First-principles data

compound & space group & system & functional & result & experimental value \\
\hline
Gd3GaN & Pm-3m & - & r2SCAN meta-GGA & incompressibility 88 GPa & - \\
Co$_2$SeI$_2$ & I$\bar{4}$m2 & double counting: following, kelvin: 600 & PBEsol+DMFT at 600 K & DMFT magnetic-ion character of the band-edge states (lesser of the two edge values, 0 if there is no gap or a broad band defines it) 67 % & - \\
CdMoBr$_6$ & P312 & - & r²SCAN+rVV10 & largest site-resolved magnetic moment 1.60 Bohr magnetons; saturation magnetisation μ_0M_s 0.10 T; absolute value of the spin polarization at E$_F$ 100 %; energetic preference for ferromagnetism over the lowest-lying alternative ordering 23 meV per magnetic atom & - \\
wurtzite boron monophosphide & - & - & RPBE+D3 & electron effective mass 0.34 m_e & BP (zincblende, F-43m): electron mass 0.67 m_e (300 K) \\
CaPt & P6$_3$/mmc & - & r2SCAN meta-GGA & density ρ 7.99 g cm⁻³; cohesive energy 4.53 eV atom⁻¹; electronic density of states at the Fermi level N(E$_F$) 0.037 per eV per atom & - \\
cubic strontium titanium oxide & - & fluorine at the oxygen position, on 1 of 24 sublattice sites & SevenNet-0+D3(BJ) (machine-learned potential) & substitutional energy -0.42 eV & - \\
GaSiO$_2$(PO$_4$) & P1 & - & r²SCAN, of the electrons alone, at long wavelengths & index of refraction (n) 1.592; birefringence Δn 0.018 & - \\
In$_5$AlN$_6$ & P3m1 & neutral nitrogen vacancy (site 1 of 6), 36-atom host supercell & DFT (PBE) & mean outward displacement of first-shell atoms from the defect site -0.069 angstrom; maximum atomic displacement in the host lattice 0.107 angstrom & - \\
In2AlN3 & Imm2 & - & DFT (PBEsol) & frequency of the lowest Γ-point optical mode (negative values denote imaginary frequencies) 108.3 cm-1; isotropic average of the lattice thermal conductivity tensor at 300 K 64.16 W/mK; isotopically pure lattice thermal conductivity κ$_{pure}$ at 300 K, averaged over x, y and z 64.85 W/mK & - \\
rhombohedral BiFeO3 & R3c & at 2 GPa & DFT (PBE) & largest local magnetic moment (spin contribution) 3.506 Bohr magnetons & BiFeO3 (rhombohedrally distorted perovskite, R3c) at ambient pressure: ordered moment 4.11 μB (single crystal, for Fe) \\
MgCdGa$_2$Al$_2$O$_8$ & Imm2 & under uniaxial strain of +1% in the [100] direction & DFT (PBEsol) & electron effective mass 0.28 m_e & - \\
Al$_3$S$_2$ & R32 & - & DFT-LDA & frequency of the lowest Γ-point optical mode (negative values denote imaginary frequencies) 98.62 cm-1 & - \\
La$_9$Ru$_4$In$_5$ & I4/mmm & - & r²SCAN (on a learned potential's structures, which DFT didn't relax again where its forces were small, with any size correction from that potential's own relaxations) & hydrogen interstitial migration energy for three-dimensional diffusion 1.04 eV & - \\
PdTeSe & P3m1 & (11$\bar{2}$0) face, 9.8-Å-thick slab & r2SCAN meta-GGA & nearest-neighbor distance averaged over all atoms 2.514 angstrom; separation of the film's two opposite outermost atomic planes 7.576 angstrom; smallest interatomic separation 2.456 angstrom & - \\
titanium trisulphide & P2$_1$/m & - & r²SCAN+rVV10 & formation energy per atom -1.16 eV atom⁻¹ & - \\
Na3TlF6 & R3 & - & r2SCAN meta-GGA & net spin moment 0.00 μ_B/atom & - \\
D019 NbCo$_3$ & - & - & r2SCAN meta-GGA & density ρ 9.28 g cm⁻³; cohesive energy 5.18 eV atom⁻¹; electronic density of states at the Fermi level N(E$_F$) 0.63 per eV per atom & - \\
Sm7Hg6Si2 & I4/mmm & - & r2SCAN meta-GGA & formation energy per atom -0.49 eV atom⁻¹ & - \\
wurtzite zinc(II) selenide & - & - & DFT (PBE) & calculated lowest direct bandgap 1.194 eV & band gap 2.8 eV (wurtzite, 0 K, direct) \\
rock-salt lead(II) selenide & - & under uniaxial strain of +2.4% in the [001] direction & DFT (PBEsol) & frequency of the lowest Γ-point optical mode (negative values denote imaginary frequencies) -25.39 cm-1 & - \\
K$_2$NiPdF$_6$ & P4/m & double counting: following, kelvin: 600 & PBEsol+DMFT at 600 K & DMFT magnetic-ion character of the band-edge states (lesser of the two edge values, 0 if there is no gap or a broad band defines it) 53 % & - \\
K3Mn2Ge2O8 & C2 & - & DFT (PBE) & net spin moment 0.60 μ_B/atom & - \\
tetragonal BaInLiP2 & I-4m2, No. 119 & - & HSEsol & calculated E$_{gap}$ 1.07 eV & - \\
PbAg$_2$S$_2$ & P$\bar{3}$m1 & - & PET-OMat-S (machine-learned potential) & volume 22.7 Å³/atom & - \\